Calculations on Au2HgSnSeTe3 [Cm] with SG4 yield a volume of 30.8 Å³ per atom.
With r2SCAN+rVV10, we obtain for K₂PbZn₂S₄ [C2/m, no. 12] an energy separation between the two highest valence bands of 0.96 eV.
With r2SCAN+rVV10, we obtain for LaBiTe [P4/nmm, no. 129] a volume of 32.5 Å³ per atom.
Calculations on YPd₆Al [P4/mmm, no. 123] with DFT (r2SCAN) yield a wavelength of the dip in R(λ) of 740 nm and a reflectivity at the bottom of the spectral dip of 53 %.
With PET-OMat-S (machine-learned potential), we obtain for VZr₂Se₂S₄ [C2/m, no. 12] (remark: doubtful: it includes the strain energy of another functional's geometry) a formation energy from the elements of -1.20 eV/atom.
With PBEsol+SOC, we obtain for Mg₂Pt [I4/mcm, no. 140] a relative increase in electrical resistivity with temperature at room temperature of 0.37 % per K, a resistivity ρ at T = 77 K of 1.4 μΩ-cm, an electrical resistivity ρ at room temperature of a 8 nm wire oriented along the most favourable of the three axes of 35 μΩ-cm, an electronic mean free path λ at room temperature weighted by contribution to the current of 22 nm, a Drude momentum relaxation time at room temperature of 25 fs and an electronic thermal conductivity from the Wiedemann–Franz law at room temperature of 78 W m-1 K-1.
With hybrid DFT (HSE06), we obtain for Sr₂GaTaO₆(1 0 1) [I4/m, no. 87] (top layer a half-occupied layer of Ga, then O, from the bulk band edges) a surface ionization potential (IP) of 5.72 eV.
Calculations on Ag₃PO₄ [Pmn2₁, no. 31] with r2SCAN shifted to the HSE06 gap yield a real part of the refractive index for E ∥ a at 589 nm of 2.06, a b-axis refractive index at 589 nm of 2.11 and a n (E ∥ c, λ = 589 nm) of 2.03. Measurements on Ag3PO4 (P-43n) find a refractive index of 1.975 (powder, at 589 nm, grain immersion in index oils). Measurements on Ag3PO4 (cubic H2_1, P-43n) find a refractive index of 1.975 (at 589 nm).
With hybrid DFT (HSE06), we obtain for MnGa2AlSe6 [C2/c] a theoretical band gap in one spin channel of 1.72 eV.
With hybrid DFT (HSE06), we obtain for Sr₆CoRu₂O₁₂ [C2/m, no. 12] a maximum absolute site-projected moment within Co spheres of 2.62 Bohr magnetons, a maximum absolute site-projected moment within Ru spheres of 1.55 Bohr magnetons and a maximum absolute site-projected moment within O spheres of 0.18 Bohr magnetons.
With DFT (r2SCAN), we obtain for ScPdIn₂ [I4/mmm, no. 139] an interband part of Im ε(ω) at a photon energy of 3 eV of 14 and an interband part of Im ε(ω) at a photon energy of 5 eV of 6.6.
Calculations on a P-on-Si substitution in Li₂In₂SiSe₆ [Cc, no. 9] with r2SCAN+rVV10 with HSE06 band edges (remark: further charges may be stable) yield a (−/+) transition level above the valence band of 2.18 eV and a (−/+) transition level below the conduction band of 0.28 eV.
With BEEF-vdW, we obtain for the neutral O vacancy (site 2 of 2) in Ca₃TaO₆ [R3̄, no. 148] (40-atom cell) an average DOS within approximately ±0.4 eV of the Fermi level of 0.749 states/eV per atom.
Calculations on a neutral N self-interstitial in Ca₆FeN₅ [P6₃/mcm, no. 193] (24-atom cell, from the pure elements) with hybrid DFT (HSE06) (remark: doubtful: it includes the strain energy of another functional's geometry) yield a defect formation energy of 1.14 eV.
With hybrid DFT (HSE06), we obtain for MgZn₃S₃Te [P3m1, no. 156] a formation energy from the elements of -0.98 eV/atom.
Calculations on D022-TiGa₃(1 1 2) with RPBE (remark: on (112), C next to Ga, O to Ti) yield a RPBE activation energy for CO₂ dissociation from the gas phase of 0.426 eV, a dissociative chemisorption energy of CO₂ with fragments on neighbouring sites at the RPBE level of 0.21 eV and an ETS for CO₂ dissociation in RPBE of 0.43 eV.
Calculations on Ra4Ta4O11 [P4/mmm] with r2SCAN+DMFT at 600 K yield a percentage of magnetic-ion-derived states at the poorer edge of the DMFT gap Eg, reported as 0 if Eg is zero or set by a wide band of 0.00 %.
Calculations on Cu3O2(AsF6) [C2/m] with r2SCAN+U+rVV10 yield a number of electrons in occupied 2p states per O atom of 5.2, an occupied O 2p band center relative to the Fermi level of -3.39 eV, a number of electrons in occupied 2p states per F atom of 5.4 and an occupied F 2p band center relative to the Fermi level of -6.35 eV.
Calculations on rhombohedral Sb2Te3 [R-3m] (at 300 K) with r2SCAN+rVV10 yield a lattice thermal conductivity (κl) along [100] of 2.0 W m-1 K-1, a phonon thermal conductivity along b of 2.0 W m-1 K-1 and a κL,c of 0.68 W m-1 K-1. In the lab, it shows a thermal conductivity of 0.96 W/(m K) (single crystal, in the basal plane, 298 K, lattice part, p-type) and a thermal conductivity of 1.6 W/(m K) (single crystal, 2.1e+20 carriers per cm³, along c, 300 K, p-type).
With hybrid DFT (HSE06), we obtain for CsAgBr₂(0 1 0) [Cmcm, no. 63] (top layer Br, then Cs, from the bulk band edges) a surface electron affinity χ of 2.15 eV.
Calculations on SrLuPt₂Ga₂ [P3̄m1, no. 164] with DFT (PBEsol) yield a basal-plane resistivity scaling figure of merit (ρ0λ) of 10.26 10⁻¹⁶ Ω m², a bulk resistivity × MFP, c direction of 29.02 10⁻¹⁶ Ω m², a νH of 0.334, a longitudinal acoustic velocity (polycrystalline average) of 3.466 km s⁻¹, an aggregate shear-wave velocity VS of 1.731 km s⁻¹ and a θD^el of 209.9 K.
With DFT (LDA), we obtain for a Ta-on-vanadium substitution in V₂Cr₃ [I4/mmm, no. 139] (1 in 10) an average DOS within approximately ±0.4 eV of the Fermi level of 0.778 states/eV per atom.
With r2SCAN+SOC, we obtain for mobile electrons in HgS [P6₃/m, no. 176] (remark: The undoped crystal's own electrons and holes change the coefficient by 10 μV/K or more up to 10¹⁸ per cm³ at 300 K, up to 10¹⁹ at 600 K and up to 10¹⁹ at 900 K, and the second set's often at heavier doping and lower temperature too. Those values hang on the gap, and on giving electrons and holes the same relaxation time. r2SCAN usually makes a gap too narrow. HSE06 gives these bands a gap of 0.67 eV) a thermoelectric power (TEP) at 600 K with doping of 1e+18 per cubic centimetre of -66 μV/K, a thermoelectric power (TEP) at 600 K with doping of 1e+19 per cubic centimetre of -104 μV/K and a thermoelectric power (TEP) at 600 K with doping of 1e+20 per cubic centimetre of -44 μV/K.
Calculations on a-B₅₁N₃₂H₁₇ (2.584 g/cm3) with DFT (r2SCAN) (remark: a learned potential made the glass) yield an ε(0) of 8.553.